r2SCAN+rVV10 run on amorphous Hf65Al35 oxynitride with 50% N (remark: a learned potential made the glass; this method failed its lab check; its conductivities tend to be low) finished: 600 K thermal conductivity by the Allen-Feldman (AF) method = 0.963 W/m-K
r2SCAN+U run on Y4MgV3O12 (P-1) finished: average Bader charge of Y = 2.23 e, average Bader charge of Mg = 1.75 e, average Bader charge of V = 2.02 e, average Bader charge of O = -1.39 e
r2SCAN+rVV10 with HSE06 band edges run on CsRbPtH2 (R3m, no. 160), hydrogen-site vacancy, 3a (0, 0, 0.83), allowed μi giving the lowest defect ΔHf finished: formation energy (charge +1, Fermi level at VBM) = -0.40 eV, formation energy (charge 0, Fermi level at VBM) = 0.83 eV, formation energy (charge -1, Fermi level at VBM) = 3.80 eV
r2SCAN+rVV10 run on a-Ti-Nb-O (cation ratio Ti:Nb = 72:28) (remark: a learned potential made the glass) finished: harmonic specific heat at 500 K = 0.726 J/(g K), harmonic specific heat at 600 K = 0.753 J/(g K)
DFT (r2SCAN) run on Li3BP2O8 (P-1, no. 2), evaluated at temperature T = 600 K finished: third-order force as a percentage of the second-order force for classical thermal displacements = 19, four-phonon scattering as a percentage of all scattering of heat-carrying phonons = 21, tunnelling contribution as a percentage of thermal conductivity = 46
r2SCAN+rVV10 run on Im-3m Ta(100) on Fm-3m TaN(100) finished: ideal work of separation = 3.06 J/m2, shortest interatomic distance across the interface = 2.20 Å, work function difference (Ta minus TaN) = 0.786 eV
hybrid DFT (HSE06) run on AgIn5Te8 (P-42m, no. 111) finished: calculated minimum direct band gap = 1.10 eV [measured: AgIn5Te8 (alloy, I-42m): band gap = 0.99 eV (UV-vis absorption)]
hybrid DFT (HSE06) run on Sr3Te2S (I4/mmm, no. 139), sulfur interstitial (remark: further charges may be stable) finished: (0/2-) charge transition level above the VBM = 2.12 eV, (0/2-) charge transition level below the CBM = 0.38 eV
DFT (r2SCAN) run on Tb(SeO3)F (P21/m) finished: heat of formation = -2.6 eV per atom
DFT (r2SCAN) run on MgZnGe (Pnma) finished: optical dielectric constant (real part, 633 nm) = 27, imaginary dielectric function ε2(633 nm) = 31
DFT (r2SCAN) run on TlInHfF6 (P42nm) finished: Vzz(Tl) = 11.5 ×10²¹ V/m², η of the EFG at Tl = 0.77, Vzz(In) = 4.79 ×10²¹ V/m², η of the EFG at In = 0.42, size of the In NMR quadrupolar coupling CQ = 89.4 MHz, highest-frequency In NQR line = 14.7 MHz
r2SCAN + spin-orbit coupling run on half-Heusler YPdSb (F-43m), holes (remark: The undoped crystal's own electrons and holes change the coefficient by 10 μV/K or more up to 10¹⁸ per cm³ at 300 K, up to 10¹⁹ at 600 K and up to 10²⁰ at 900 K, and the second set's often at heavier doping and lower temperature too. Those values hang on the gap, and on giving electrons and holes the same relaxation time. HSE06 gives these bands a gap of 0.34 eV) finished: (S²σ/τ)_max at T = 600 K subject to abs(S) ≥ 100 μV/K = 14 ×10¹⁰ W/(m K² s), (S²σ/τ)_max at T = 900 K subject to abs(S) ≥ 100 μV/K = 29 ×10¹⁰ W/(m K² s)